Calculations on LaInO<sub>3</sub> [Imma] with DFT-r2SCAN yield a gap slope with pressure of 52.2 meV/GPa, a calculated gap slope with log volume of -7.75 eV, a calculated least direct gap slope with log volume of -6.24 eV and a hydrostatic bulk modulus of 148 GPa.
With DFT-r2SCAN, we obtain for Y<sub>3</sub>Ge<sub>5</sub> deposited on aluminum antimonide (001) an interface energy of 0.12 J/m².
In the lab, Ba2BiFeS5 (Pnma) shows an ordered moment of 3.78 μB (orthorhombic Pnma, for Fe, neutron powder diffraction). Calculations on Ba<sub>2</sub>BiFeS<sub>5</sub> [Pnma] with r2SCANh yield a largest atomic moment of 3.62 μB, a magnetisation of 0.00 T and a lead of parallel spins over the best other order of -9 meV per magnetic atom.
Calculations on CsLi2Cu2Br6 [P-1] with r2SCAN+rVV10 yield a nearest neighbours (Cu–Br) of 2.40 Å, a nearest neighbours (Li–Br) of 2.57 Å and a nearest neighbours (Cs–Br) of 3.63 Å.
With DFT-r2SCAN, we obtain for Ti<sub>2</sub>Ni<sub>2</sub>Sb [P4/mbm] a colour CIELAB (L*) of 82, a colour CIELAB (a*) of -1, a colour CIELAB (b*) of 4 and a colour CIELAB (C*) of 4.
Calculations on SrTmInBr<sub>6</sub> [P-31c] with r2SCAN+rVV10 yield a nearest neighbours (Tm–Br) of 2.76 Å, a nearest neighbours (Sr–Br) of 3.03 Å and a nearest neighbours (In–Br) of 3.25 Å.
With r2SCAN+rVV10, we obtain for C<sub>20</sub>H<sub>22</sub>Ag<sub>2</sub>F<sub>12</sub>O<sub>4</sub>S<sub>4</sub> [P-1] a bulk modulus of 13 GPa.
With r2SCAN+rVV10, we obtain for a-Ga<sub>30</sub>As<sub>6</sub>Te<sub>64</sub> (remark: a learned potential made the glass; this method failed its lab check; its conductivities tend to be low) a Allen-Feldman thermal conductivity (100 K) of 0.133 W/(m K), a Allen-Feldman thermal conductivity (150 K) of 0.139 W/(m K), a Allen-Feldman thermal conductivity (200 K) of 0.141 W/(m K), a Allen-Feldman thermal conductivity (250 K) of 0.143 W/(m K), a Allen-Feldman thermal conductivity (400 K) of 0.144 W/(m K) and a Allen-Feldman thermal conductivity (500 K) of 0.144 W/(m K).